First-principles data

Compound; Space group; System; Theory; Result; lab value
BeSiO3; Pbcm, no. 57; -; r2SCAN; volume 10.5 Å³/atom; -
lithium zinc phosphide; -; (110) slab, about 14 Å thick; PBE; calculated band gap 1.14 eV; -
CeBC; Cmcm, no. 63; -; r2SCAN; calculated band gap 0.00 eV; -
BaTeF6; Fdd2, no. 43; -; r2SCAN; "electronic permittivity 2.44; lowest optical vibration at Γ 35 cm⁻¹; highest vibration at Γ, with the longitudinal shift 628 cm⁻¹; mean frequency of the polar vibrations 106 cm⁻¹"; -
SrGaSiH; P3m1; -; PBE; volume 19.2 Å³/atom; volume 19.00 Å³/atom (diffraction)
laurionite (lead chloride hydroxide); -; -; r²SCANh; "calculated least direct gap 4.56 eV; calculated band gap with spin-orbit coupling 4.17 eV; density 6.14 g/cm³; energy above competing phases -28 meV/atom"; density 6.24 g/cm³ (laurionite, specific gravity)
Ba2SrSn3O9; Cmmm; -; MACE-MPA-0 (machine-learned potential); lowest optical phonon at the zone centre (negative if imaginary) 45.63 cm⁻¹; -
Li2PtGa; F-43m; -; PBEsol; "logarithmic mean energy of the phonons that couple 13.2 meV; London penetration depth without defects 31 nm; coherence length without defects 3379 nm; product of λ and the phonons' mean square energy 213 meV²"; -